Compound, Symmetry, System, observed, Theory, Atomic volume [Å3/atom]
ScZr₃, "Pmm2, No. 25", -, -, DFT-r2SCAN, 23.6
Sc₆CuZn₅, "Cmmm, No. 65", -, -, DFT-r2SCAN, 18.2
ZrMoW₂N₂, "Amm2, No. 38", -, -, optB86b-vdW, 13.2
RhPt₂Zn, "Cmmm, No. 65", -4.5% biaxial strain parallel to (001), -, DFT-PBEsol, 13.6
Tl2CuI2F2, P-1, -, -, r2SCAN+U+rVV10, 25.7
ZnPdV₂O₆, "P1, No. 1", -, -, r2SCAN+U, 10.8
MgIrPtAl, "F4̄3m, No. 216", -, -, DFT-r2SCAN, 14.2
Na₃Ce₂YS₆, "C2/m, No. 12", -, -, DFT-r2SCAN, 24.2
Cd₂GeTe₄, "I4̄, No. 82", -, -, optB88-vdW, 34.5
RbIn₂PaBr₈, "P2/m, No. 10", -, -, r2SCAN+rVV10, 37.5
CrC, "Cmcm, No. 63", -, -, SCAN+rVV10, 8.0
CrAs, Pnma, no spin, CrAs (Pnma): volume 15.57 Å³/atom (diffraction), r2SCAN+rVV10, 13.8
CdZnSeTe, "P3m1, No. 156", -4.5% biaxial strain parallel to (0001), -, Stillinger-Weber (force field), 26.4
Hg₅S₃Se₂, "Cm, No. 8", -, -, Stillinger-Weber (force field), 26.3
SrP₆, "Fddd, No. 70", at 4 GPa, -, DFT-r2SCAN, 19.2
TaPd₁₂Zn₃, "P4/mmm, No. 123", -, -, DFT-r2SCAN, 14.7